Pd2Y6N (P21/c, #14) by r²SCAN => electron occupation of the 4d subshell per yttrium atom 1.9, EF-referenced center of mass of the occupied Y 4d partial DOS -1.73 eV, electron occupation of the 4d subshell per palladium atom 9.2, EF-referenced center of mass of the occupied Pd 4d partial DOS -3.54 eV, electron occupation of the 2p subshell per nitrogen atom 4.2, EF-referenced center of mass of the occupied N 2p partial DOS -3.80 eV
Rh6PdPt (Cmmm) by PBEsol (remark: without LO-TO splitting) => highest Γ-point phonon frequency 249 1/cm
Ti7HfN8 (Fm-3m, #225), at 600 kelvin by r²SCAN (remark: metallic, and in good metals electrons carry most of the heat; by r2SCAN, their part is 34 W/(m K) at 300 K; the lattice part leaves out scattering by electrons, so may be too high) => phonon thermal conductivity 8.6 W/mK, κ_lat without phonon-isotope scattering 8.8 W/mK, κ_lat (grain size 100 nm) 5.6 W/mK, phononic thermal diffusivity 2.2 mm²/s, CV 3.91 MJ/(m³ K), anharmonic linewidth/frequency (heat-capacity-weighted, %) 3.2
CoVGe (F-43m, #216) by r²SCAN => strongest infrared line wavenumber 300 1/cm, intensity of the strongest IR band 3099 km/mol, total IR intensity 3247 km/mol, maximum polar-mode LO frequency ωLO 378 1/cm
Nb2Ti3Ni3Li4O16 (Cm, #8) by r²SCAN+U => net magnetic moment μ 0.00 μ_B/atom
EuNiB3O7 (Cmme) by r²SCAN+U => saturation magnetisation μ_0M_s 0.88 T, degree of spin polarisation at the Fermi energy 100 %
β-gallium sesquioxide (C2/m, #12), biaxial ε∥ = +3%, (010) plane by PET-OMAD-S (machine-learned potential) => volume per atom 11.1 Å³/atom [expt.: unstrained Ga2O3 (C2/m): volume 10.44 Å³/atom (273 K, diffraction)]
C16H14CuO6 (P21/c, #14) by r²SCAN+rVV10 => compression modulus 18 GPa